{"formula": "Rh₄AuCd₃", "sg": "P4/mmm, no. 123", "xc": "PET-OMat-S (machine-learned potential)", "remark": "without LO-TO splitting", "top zone-centre optical mode [cm^-1]": 202}
{"formula": "Ca₂Cu₂Ga", "sg": "Immm, no. 71", "xc": "r2SCAN", "remark": "without LO-TO splitting", "top zone-centre optical mode [cm^-1]": 210}
{"formula": "LuScV₂O₈", "sg": "I4̄m2, no. 119", "xc": "CHGNet 0.3.0 (machine-learned potential)", "remark": "without LO-TO splitting", "top zone-centre optical mode [cm^-1]": 884}
{"formula": "Mg₂Cd₂ZnTe₅", "sg": "R3m, no. 160", "xc": "PBEsol", "remark": "without LO-TO splitting", "top zone-centre optical mode [cm^-1]": 276}
{"formula": "ScPdGe", "sg": "P6̄2m, no. 189", "xc": "r2SCAN", "remark": "without LO-TO splitting", "top zone-centre optical mode [cm^-1]": 261}
{"formula": "BaCa₃Mg₄Bi₄H₄", "sg": "I4mm, no. 107", "xc": "PBEsol", "remark": "without LO-TO splitting", "top zone-centre optical mode [cm^-1]": 885}
{"formula": "YSc₃S₆", "sg": "P2₁/m, no. 11", "xc": "r2SCAN", "remark": "without LO-TO splitting", "top zone-centre optical mode [cm^-1]": 379}
{"formula": "Al4SbAs3", "sg": "P21", "xc": "GFN1-xTB (tight binding)", "remark": "without LO-TO splitting", "top zone-centre optical mode [cm^-1]": 375}
{"formula": "ZnAl2O4 spinel", "sg": "Fd-3m", "observed": "highest zone-centre phonon = 758 cm⁻¹ (single crystal, Raman)", "xc": "PBE0", "remark": "without LO-TO splitting", "top zone-centre optical mode [cm^-1]": 786}
{"formula": "MgCdZnS₃", "sg": "R3m, no. 160", "xc": "SevenNet-l3i5+D3(BJ) (machine-learned potential)", "remark": "without LO-TO splitting", "top zone-centre optical mode [cm^-1]": 361}
{"formula": "CsCl-type PdCu", "xc": "r2SCAN", "remark": "without LO-TO splitting", "top zone-centre optical mode [cm^-1]": 214}
{"formula": "BaAg₂Ge₂", "sg": "I4/mmm, no. 139", "xc": "r2SCAN", "remark": "without LO-TO splitting", "top zone-centre optical mode [cm^-1]": 193}
{"formula": "Ca₆SnO₈", "sg": "Fm3̄m, no. 225", "xc": "r²SCANh", "remark": "without LO-TO splitting", "top zone-centre optical mode [cm^-1]": 558}
{"formula": "HfO₂", "sg": "C2/m, no. 12", "observed": "HfO2 (P21/c): highest zone-centre phonon = 773 cm⁻¹ (Raman scattering)", "xc": "PBEsol", "remark": "without LO-TO splitting", "top zone-centre optical mode [cm^-1]": 834}
{"formula": "LiTlO", "sg": "R3̄m, no. 166", "xc": "vdW-DF3-opt1", "remark": "without LO-TO splitting", "top zone-centre optical mode [cm^-1]": 511}
{"formula": "Al2TaAsO8", "sg": "Cmmm", "xc": "HISS", "remark": "without LO-TO splitting", "top zone-centre optical mode [cm^-1]": 940}